CaAgTaS₄ [Cmcm] was studied in r2SCAN+rVV10, where its vibrational entropy (50 K) equals 43.4 J/(mol K), its vibrational entropy (100 K) equals 100.1 J/(mol K), its vibrational entropy (200 K) equals 186.9 J/(mol K), its vibrational entropy (298 K) equals 247.8 J/(mol K), its vibrational entropy (600 K) equals 363.3 J/(mol K) and its vibrational entropy (1000 K) equals 450.8 J/(mol K).
YB2C2 [I4/mcm] was studied in r²SCAN, where its lowest optical phonon at the zone centre (negative if imaginary) equals 162.0 cm⁻¹, its mean linear thermal expansion coefficient at 300 K equals 5.911 10⁻⁶/K, its mean Grüneisen parameter at 300 K equals 1.234, its heat capacity at constant pressure at 300 K equals 71.75 J/(mol K) and its entropy at 298.15 K equals 61.35 J/(mol K).
Within r2SCAN with the coupling to phonons, MnP-type RhGe (spin-orbit: if heavy) is found to have a Sommerfeld coefficient γ in r2SCAN, with any correction for spin-orbit coupling of 3.46 mJ/(mol K²). In the lab, RhGe (Pnma) shows a Sommerfeld coefficient of 3.54 mJ/(mol K²) (below 6 K, from the heat capacity, on a polycrystal).
LiYSeS [R3m] was studied in r²SCAN, where its isochoric heat capacity (50 K) equals 25.2 J/(mol K), its isochoric heat capacity (100 K) equals 61.6 J/(mol K), its isochoric heat capacity (200 K) equals 87.2 J/(mol K), its isochoric heat capacity (298 K) equals 93.6 J/(mol K), its isochoric heat capacity (600 K) equals 98.0 J/(mol K) and its isochoric heat capacity (1000 K) equals 99.2 J/(mol K).